First-principles data

- Cd2ZnSe3 [Cc]: HSE06 hybrid DFT calculated direct band gap 1.75 eV [lab value: Cd2ZnSe3 (alloy, P63mc): band gap = 1.99 eV (295 K, photoluminescence)]
- CaCuScTe3 [P21/m, No. 11]: r2SCAN + SOC (remark: The undoped crystal's own electrons and holes change the coefficient by 10 μV/K or more up to 10¹⁹ per cm³ at 600 K and up to 10²⁰ at 900 K, and the second set's often at heavier doping and lower temperature too. Those values, of which some even have their sign reversed, hang on the gap, and on giving electrons and holes the same relaxation time. r2SCAN usually makes a gap too narrow. HSE06 gives these bands a gap of 0.70 eV) ratio of electrical conductivity to relaxation time at 300 K without doping 0.011 ×10¹⁸ per Ω m s, ratio of electrical conductivity to relaxation time at 600 K without doping 0.37 ×10¹⁸ per Ω m s, ratio of electrical conductivity to relaxation time at 900 K without doping 1.4 ×10¹⁸ per Ω m s
- CaCu5-type YCu5: r2SCAN meta-GGA spectral width of the hyperbolic regime 0.00 eV, avg. Im ε_inter for λ from 800 to 2500 nm 38
- alpha-Bi2O3 [P21/c], (10-1) surface, ending in Bi (out of BiO) over O (out of BiO) and Bi, from the bulk band edges: r2SCAN meta-GGA surface electron affinity χ 2.19 eV
- La6RhZn [I4/mmm]: r2SCAN meta-GGA per-atom electron population of the occupied Zn(3d) states 9.9, band center ε_3d − EF of occupied Zn states -7.39 eV
- PrNbO4(010)/InPO4(011) junction: r2SCAN+rVV10 work of separation per unit area 1.28 J/m^2, minimum interfacial distance 2.05 Å
- CuV(PO4)2 [P21/m, No. 11], for T = 300 K: r2SCAN meta-GGA median group velocity vg of the heat carriers in the most thermally resistive direction 1.7 km/s, median lifetime of heat-carrying phonons along the direction of lowest thermal conductivity 12 ps
- BiSbTe3 [P21/m, No. 11]: r2SCAN+rVV10 (remark: without LO-TO splitting) highest phonon wavenumber at q = 0 (without LO–TO splitting) 166 cm^-1 [lab value: BiSbTe3 (alloy, R-3m): highest zone-centre phonon = 155.5 cm⁻¹ (Raman)]